compound, symmetry, case, expt., theory, remark, result
tetragonal K2AuBr7, I4/mmm, -, -, r2SCAN+rVV10, -, average QTAIM charge of K 0.92 e; average QTAIM charge of Au 0.49 e; average QTAIM charge of Br -0.33 e
YSc2N3, P-3m1, -, -, r²SCAN, -, energy above the convex hull 54 meV per atom; cohesion energy 6.48 eV per atom; crystallographic density Dx 4.91 g/cc
tetragonal K5AuO2Se, P4/mmm, -, -, GGA-PBEsol, -, average volume per atom 27.8 Å³ per atom
cubic Ta3Pt2N, P4132, -, -, r²SCAN, -, unsigned quadrupole coupling constant (QCC) of N 0.437 MHz; highest-frequency N NQR line 0.327 MHz
film of PdHg(101) on AgYTe2(100), -, -, -, r2SCAN+rVV10 with HSE06 band edges, this method failed a lab check: a barrier's change between two metals on one substrate, n-type barrier height 0.96 eV; p-type barrier height 0.47 eV
MoSi2N4/BiTeCl van der Waals heterostructure, -, -, -, r2SCAN+rVV10, "unreliable, as it has next to no gap", Eb 13.58 meV/Å²; interlayer separation 3.227 Å
trigonal BaFeOsO6, P312, -, -, HSE, -, calculated minimum direct band gap 1.18 eV
triclinic Sc4Zr3O12, P-1, T/K = 300, -, r²SCAN, -, phononic part of the thermal conductivity 3.6 W m-1 K-1; isotopically pure κph 3.6 W m-1 K-1; polycrystalline lattice thermal conductivity (100 nm grain size) 2.6 W m-1 K-1; lattice thermal diffusivity αL 1.3 mm²/s; isochoric heat capacity per unit volume 2.69 MJ/(m³ K); specific-heat-weighted anharmonic phonon linewidth in percent of frequency 3.4
orthorhombic TiMo2TaSi4, Pmm2, +1.2% biaxial strain parallel to (100), -, HSE, doubtful, electronic DOS in a window of about ±0.2 eV centered on the Fermi energy 0.265 states/eV per atom
RbLiSO4, P21/c, -, -, r²SCAN, -, calculated minimum direct band gap 6.12 eV
ullmannite-type IrBiTe, -, -, -, LDA, -, average volume per atom 22.5 Å³ per atom
BaCdPF, P4/nmm, -, -, r²SCAN, -, calculated bandgap energy 1.46 eV
hexagonal ErPt5, P6/mmm, -, -, WC, doubtful, electronic DOS in a window of about ±0.2 eV centered on the Fermi energy 1.365 states/eV per atom
B20 RuGe, P213, -, -, MACE-MPA-0 (machine-learned potential), -, E_f -0.29 eV per atom
orthorhombic Ag3SeF8 (111) surface, C222, "outermost layer F, subsurface Ag and, on the other side, outermost layer F, subsurface F", -, r²SCAN, -, mean tensile surface stress averaged over in-plane directions -0.1 N/m
trigonal Ba3ScPu2O9, P3m1, -, -, r2SCAN+U, -, Sc–O nearest-neighbor distance 2.08 Å; Pu–O nearest-neighbor distance 2.12 Å; Ba–O nearest-neighbor distance 2.96 Å
tetragonal Ti4RhIr, P4/mmm, -, -, r²SCAN, -, average Bader volume per Rh atom 21.1 Å3; average Bader volume per Ir atom 22.4 Å3
tetragonal La2PtAuAl6, P4mm, -, -, r²SCAN, -, average QTAIM charge of La 1.46 e; average QTAIM charge of Pt -3.55 e; average QTAIM charge of Au -3.05 e; average QTAIM charge of Al 0.61 e
hexagonal BaYGe4N7, P63mc, -, -, r²SCAN, -, "maximum squared thickness-shear coupling factor 0.4 %; highest transverse thin-film piezoelectric coefficient e31,f 0.31 C m⁻²; (e31,f²/ε)_max 0.74 GPa"
"film of Au(111) on HfS3(001), coincidence cell 2", -, -, -, r2SCAN+rVV10 with HSE06 band edges, this method failed a lab check: a barrier's change between two metals on one substrate, n-type barrier height 0.117 eV; p-type barrier height 1.82 eV
orthorhombic SrGa2Sn3, Pmn21, -, -, r²SCAN, -, E_f -0.36 eV per atom
trigonal NaNpVCl6, P-31c, -, -, r2SCAN+U, -, energy above the convex hull 50 meV per atom; crystallographic density Dx 3.63 g/cc
PbAlO(BO3), Pnma, -, "a = 6.921, b = 5.713, c = 8.021 Å (295 K, powder neutron diffraction, on the paper's own axes)", revTPSS, -, lattice constant a 6.932 Å; lattice constant b 5.762 Å; lattice parameter c 8.126 Å
orthorhombic Zr6Co5Rh, Cmmm, -, -, r²SCAN, -, average QTAIM charge of Zr 1.39 e; average QTAIM charge of Co -1.28 e; average QTAIM charge of Rh -1.91 e